Simulation summary

HSE06 gives RhPS (Pbca, #61) a computed E<sub>g</sub> (direct) of 2.13 eV and a computed band-gap energy (incl. SOC) of 2.03 eV. r2SCAN gives Rb<sub>2</sub>PbC<sub>2</sub>O<sub>6</sub> (R-3m, #166) a formation enthalpy of -1.70 eV/atom. r²SCAN+rVV10 predicts that GaYK<sub>2</sub>I<sub>6</sub> (R3, #146) has an energy above the ground-state hull of 66 meV/atom, an energy of cohesion of 3.15 eV/atom, a mass per unit volume of 3.85 g/cm³ and an energy of formation including the spin-orbit interaction of -1.342 eV/atom. r²SCAN+rVV10 predicts that Cs<sub>6</sub>HI<sub>2</sub>Cl<sub>3</sub> (C2/m, #12) has a formation enthalpy of -1.75 eV/atom. PBEsol gives substitutional chlorine on the sulfur site (5-fold site) in CuURbS<sub>3</sub> (Cmcm, #63) (1 in 18) a ΔE<sub>sub</sub> of 0.24 eV. r2SCAN predicts that CuMnAsS4 (Imma) (at 300 K) has a frequency ω at which the normalized cumulative κ<sub>L</sub> reaches 50% of 44 cm^-1 and a frequency ω at which the normalized cumulative κ<sub>L</sub> reaches 90% of 138 cm^-1. r²SCAN+U predicts that UIn<sub>2</sub>Br<sub>4</sub>Cl<sub>2</sub> (C2/m, #12) has a m<sub>e</sub>* (DOS) of 9.4 m_e, a conduction-band effective DOS at 300 K of 7.2e+20 cm⁻³, a splitting between the lowest CB and the next like-spin CB of 0.01 eV, an exchange splitting between the conduction band minima of the two spin channels of 0.93 eV, a valence-band hole effective mass of 4.5 m_e and a m*<sub>DOS</sub>,h of 2.9 m_e. r2SCAN gives AuRbH<sub>3</sub> (I4/mmm, #139) a r2SCAN band gap before spin-orbit correction of 2.65 eV. r²SCAN+U gives Bi6CoO8(SO4)2 (C2) a K/G of 1.89, a longitudinal speed of sound of 3.43 km s⁻¹, a shear-wave speed c<sub>s</sub> of 1.91 km s⁻¹, an average sound velocity of 2.13 km s⁻¹, a T<sub>Debye</sub> of 259 K and a minimal lattice thermal conductivity (k<sub>min</sub>) of 0.68 W/(m K). r²SCAN shifted to the HSE06 gap gives NdLi<sub>2</sub>K<sub>5</sub>F<sub>10</sub> (Pnma, #62) a refractive index in the long-wavelength limit of 1.43, a clamped-ion dielectric permittivity ε(∞) of 2.05, a refractive index n (λ = 589 nm) of 1.44, an optical anisotropy Δn in the long-wavelength limit of 0.002, a refractive-index anisotropy at 589 nm of 0.002 and an Abbe value of 100. HSE06 predicts that CdGe<sub>2</sub>As<sub>2</sub> (R-3m, #166) has a computed electronic band gap of 0.00 eV. r2SCAN predicts that Zn<sub>3</sub>Ta<sub>2</sub>Ti<sub>4</sub>C<sub>3</sub> (C2/c, #15) has a shortest Ti–C bond length of 2.10 Å, a shortest Ta–C bond length of 2.12 Å and a shortest Ta–Zn bond length of 2.81 Å. r2SCAN predicts that Ag<sub>5</sub>F (Cm, #8) has a bare plasma frequency ω<sub>pl</sub> of 5.67 eV, an rms electron group velocity at E<sub>F</sub> of 9.27 ×10⁵ m/s, a figure of merit ρ<sub>0λ</sub> of 15.1 ×10⁻¹⁶ Ω m², a minimum unscreened plasma frequency of 4.42 eV, a largest principal plasma frequency of 7.21 eV and a product of bulk resistivity and mean free path (ρ<sub>0λ</sub>) along the optimal axis of 9.35 ×10⁻¹⁶ Ω m². r2SCAN gives Ru2Ge3 (P-4c2) a V/N of 15.4 Å³ per atom. As measured, it has a volume of 14.76 Å³/atom (diffraction). B1WC gives ordered Sr<sub>0.5</sub>Ca<sub>0.5</sub>Cu<sub>2</sub>O<sub>2</sub> (I-4m2, #119) a computed smallest direct gap of 2.902 eV. PBE0 gives substitutional magnesium on the indium site neighboring substitutional zirconium on the indium site in cubic In<sub>2</sub>O<sub>3</sub> a pairing energy ((Mg<sub>In</sub>-Zr<sub>In</sub>)[+] from Mg<sub>In</sub>[0] + Zr<sub>In</sub>[+], positive means attraction) of 0.13 eV and a pairing energy ((Mg<sub>In</sub>-Zr<sub>In</sub>)[0] from Mg<sub>In</sub>[-] + Zr<sub>In</sub>[+], positive means attraction) of 0.48 eV. r²SCAN + spin-orbit coupling gives valence-band holes in Sn<sub>2</sub>Te<sub>5</sub> (C2/m, #12) (remark: The undoped crystal's own electrons and holes change the coefficient by 10 μV/K or more up to 10¹⁸ per cm³ at 300 K, up to 10¹⁹ at 600 K and up to 10¹⁹ at 900 K, and the second set's often at heavier doping and lower temperature too. Those values hang on the gap, and on giving electrons and holes the same relaxation time. r2SCAN usually makes a gap too narrow. HSE06 gives these bands a gap of 0.32 eV) a peak relaxation-time-normalized power factor at 300 K of 8.5 ×10¹⁰ W/(m K² s), a peak relaxation-time-normalized power factor at 600 K of 22 ×10¹⁰ W/(m K² s) and a peak relaxation-time-normalized power factor at 900 K of 37 ×10¹⁰ W/(m K² s). r2SCAN predicts that a random alloy of Ni3Ge0.75Sn0.25 (Pm-3m) has a mixing energy per atom (ΔE<sub>mix</sub>) of 11.3 meV/atom, an interaction parameter Ω of 0.240 eV per shared site, a mass per unit volume of 9.47 g/cm³ and a (V − V<sub>Vegard</sub>)/V<sub>Vegard</sub> of 0.2 %. r2SCAN gives CuPdHfMg (F-43m, #216) a bulk modulus B of 127 GPa. r²SCAN+rVV10 predicts that C10H10AgClN4O4S (P21212) has a shortest C–H bond length of 1.08 Å, a shortest C–N bond length of 1.33 Å, a shortest O–Cl bond length of 1.45 Å, a shortest C–S bond length of 1.81 Å and a shortest Ag–N bond length of 2.29 Å. r²SCAN shifted to the HSE06 gap predicts that RaNiIO6 (P312) has a computed onset–gap separation (E<sub>onset</sub> − E<sub>gap</sub>) of 0.10 eV, an absorption threshold for vertical transitions at α = 10 μm⁻¹ of 3.47 eV, a direct optical absorption coefficient α at λ = 589 nm of 0.00 per μm and an ideal solar cell efficiency for a 0.5 μm thick absorber with direct absorption only of 11.7 %. r²SCAN+U shifted to the HSE06 gap gives FeNi<sub>3</sub>BaO<sub>8</sub> (C2/m, #12) a refractive index in the long-wavelength limit of 2.29, a clamped-ion dielectric permittivity ε(∞) of 5.26, a refractive index n (λ = 589 nm) of 2.55, an optical anisotropy Δn in the long-wavelength limit of 0.420, a refractive-index anisotropy at 589 nm of 0.599 and an absorption threshold for vertical transitions at α = 1 μm⁻¹ of 2.31 eV. r2SCAN gives CrV<sub>12</sub>Ge<sub>3</sub> (Pmmm, #47) a bulk resistivity times mean free path along the axis where the product is largest of 18.2 ×10⁻¹⁶ Ω m² and a transport spin polarization P<sub>t</sub> of -26 %. r2SCAN gives BeIr<sub>2</sub>Mg<sub>2</sub> (P4/mbm, #127) (remark: the crystal is unstable) an energy released on reaction with solid magnesium of 0.54 eV per Mg atom.